In the gas phase, F has a first ionization energy of 17.42 eV as a free atom.

In the gas phase, Ne has a first ionization energy of 21.56 eV as a free atom.

The first ionization energy of Na is 5.14 eV.

In the gas phase, Mg has a first ionization energy of 7.65 eV as a free atom.